When Sr3MoO6 (space group R-3) is calculated with hybrid DFT (HSE06), the calculated minimum direct band gap is 3.92 eV.

When Ti6AgSn (space group P-6m2) is calculated with MS1 (remark: doubtful: the average over energy may be far from the value at the Fermi level itself, and can even change the other way), the N(E) within ~0.2 eV of E_F is 1.129 states/eV per atom.

When a Li substitutional on Hg (Li_Hg) in SrHg2O2Cl2 (space group P21/c) (crystallographic site 4e, x/a = 0.4, y/b = 0.67, z/c = 0.37) is calculated with r²SCAN with HSE06 band edges, the E_ZPL (electron capture, initial charge 0) is 1.78 eV, the relaxation energy for electron capture in charge state 0 is 1.10 eV, the avg. phonon energy (e⁻ capture at q = 0) is 27 meV, the lower bound to the Huang-Rhys S factor for electron capture at a centre in charge state 0 is 40.0, the classical electron capture barrier for charge state 0 is 0.11 eV and the peak emission energy E_em for electron capture at charge 0 (if radiative) is 0.68 eV.

We ran r²SCAN with HSE06 band edges on a F substitutional on S (F_S) in zincblende MgS (growth conditions most conducive to defect formation) and found that its E_f(q = +1, E_F = E_VBM) is -1.51 eV, its E_f(q = 0, E_F = E_VBM) is 2.08 eV, its E_f(q = -1, E_F = E_VBM) is 5.86 eV and its E_f(q = -2, E_F = E_VBM) is 11.08 eV.

When a (21-30)-oriented hexagonal MnInO3 surface (space group P63cm) (terminated by Mn0.5O (out of MnInO3), with half a plane of O, Mn0.5InO (out of MnInO), half a plane of O and MnInO3 beneath, from the bulk band edges) is calculated with r²SCAN+U, the VBM depth below vacuum is 5.6 eV.

We ran MACE-MPA-0 (machine-learned potential) on Sc2O2Se (space group P-3m1) and found that its elastic constant C44 is 81.98 GPa, its Hill-averaged Poisson ratio is 0.255, its aggregate compressional wave velocity V_P is 6.968 km/s, its v_t (polycrystal) is 3.994 km/s and its θ_D from the mean sound velocity is 540.2 K.

We ran DFT (r2SCAN) on Na2MgGeSe4 (space group I-42m) and found that its Ge–Se nearest-neighbor distance is 2.37 Å, its Mg–Se nearest-neighbor distance is 2.61 Å and its Na–Se nearest-neighbor distance is 3.17 Å.

We ran SevenNet-l3i5 (machine-learned potential) on Ag4PbBi (space group F-43m) and found that its Hill shear modulus is 11.32 GPa, its Hill Young's modulus E_H is 32.10 GPa, its elastic constant C11 is 76.65 GPa, its elastic constant C12 is 59.26 GPa, its elastic constant C44 is 13.51 GPa and its Hill-averaged Poisson ratio is 0.418.

When MnPSe3 (R-3) is measured, the thermal conductivity is 7 W/(m K) (single crystal, in the basal plane, 295 K, steady-state heater and two thermocouples). When MnPSe3 (space group R-3) (at a temperature of 300 K) is calculated with r²SCAN+rVV10, the lattice thermal conductivity along the a axis is 4.1 W m⁻¹ K⁻¹, the lattice thermal conductivity along the b axis is 4.1 W m⁻¹ K⁻¹ and the c-axis phonon thermal conductivity k_ph is 0.94 W m⁻¹ K⁻¹.

We ran r²SCAN+D3(BJ)-ATM on TiSi3C4 (space group Pmm2) ((001)-plane biaxial strain: +0.5%) and found that its elastic strain energy is 0.599 meV/atom and its average of the two in-plane principal stresses (tension taken as positive) is 1.751 GPa.

We ran DFT (r2SCAN) on Hg4CdSeTe4 (space group R3m) and found that its lattice parameter a is 4.598 Å, its lattice parameter c is 56.12 Å, its density is 7.293 g cm⁻³, its nearest-neighbor distance averaged over all atoms is 2.792 Å, its smallest first-neighbour distance of tellurium is 2.826 Å and its longest center-to-vertex distance in the Te coordination polyhedron is 2.852 Å.

We ran SevenNet-0 (machine-learned potential) on V6Al2C (space group Immm) (remark: doubtful) and found that its lowest zone-centre optic mode frequency (negative when imaginary) is 42.79 cm^-1.

We ran r²SCAN+rVV10 with HSE06 band edges on an Al substitutional on Zn (Al_Zn) in Mg3ZnTe4 (space group P-43m) (growth conditions most conducive to defect formation) and found that its formation energy for E_F in the middle of the band gap is 0.04 eV.

Measurements on BiF3 (cubic, Fm-3m) find a refractive index of 1.74 (at 589 nm). We ran DFT (r2SCAN) on BiF3 (space group P63/mmc) and found that its strong-absorption onset (α = 10 μm⁻¹) is 5.887 eV, its R(589 nm) is 10.19 %, its RI at 589 nm is 1.938, its extinction coefficient κ (λ = 589 nm) is 0.000, its RI at 193 nm is 2.812 and its extinction coefficient κ (λ = 193 nm) is 0.985.

We ran r²SCAN+U on V5W3O20 (space group P1) and found that its spin splitting between the valence band edges is 1.20 eV and its opposite-spin conduction band edge above the CBM is 0.05 eV.

When NiAs-type IrSn is calculated with DFT (r2SCAN), the bulk modulus B_0 is 172 GPa.

We ran DFT (r2SCAN) on BeAl2TiO6 (space group Pnma) and found that its negative of the reaction energy with ice is 0.12 eV per molecule and its first-step gravimetric water uptake from ice, relative to the starting solid is 8.7 %.

When LiZrRuAs (space group F-43m) is calculated with PET-OMAD-S (machine-learned potential) (remark: without LO-TO splitting), the highest Γ-point phonon frequency is 383 cm^-1.

When CaYPS (space group R3m) is calculated with DFT (PBEsol), the lowest zone-centre optic mode frequency (negative when imaginary) is 147.2 cm^-1.

We ran hybrid DFT (HSE06) on Pd5Cu (space group P4/mmm) and found that its enthalpy of formation is -0.1 eV/atom.

When an O vacancy defect (Vac_O) in Sr4Nb2O9 (space group P63/m) (site multiplicity 12, Wyckoff letter i, coordinates 0.08, 0.35, 0.6) is calculated with r²SCAN with HSE06 band edges (remark: further charges may be stable), the ZPL position for hole capture by a center of charge +1 is 3.31 eV, the relaxation energy E_rel (hole capture, initial charge +1) is 1.57 eV, the avg. phonon energy (h⁺ capture at q = +1) is 44 meV, the ΔE_b (classical, nonradiative hole capture, q = +1) is 0.49 eV, the PL band maximum ħω_max for radiative capture of a VBM hole in charge state +1 is 1.74 eV and the emission bandwidth at room temperature for hole capture by a center of charge +1 is 0.74 eV.

We ran DFT (r2SCAN) on CaCu5-type LaCu5 (space group P6/mmm) and found that its reflectance dip wavelength is 470 nm and its R at the reflectance dip is 45 %.

When Cmcm BaPdS2(110) on P42/nmc ZrO2(101) is calculated with r²SCAN+rVV10 with HSE06 band edges, the band offset VBM(BaPdS2) − VBM(ZrO2) is 3.04 eV and the band offset CBM(BaPdS2) − CBM(ZrO2) is -1.45 eV.

We ran r²SCAN+rVV10 on GaTa4Te8 (space group F-43m) and found that its calculated E_gap is 0.0 eV.